Values from experiment

CsClO4 (F-43m, Z = 4, diffraction) was studied experimentally, and its conventional cell volume equals 504.4 Å³.
H11C6Cl3O2 (P212121, 88 atoms per cell, 173 K, diffraction) was studied experimentally, and its conventional cell volume equals 937 Å³.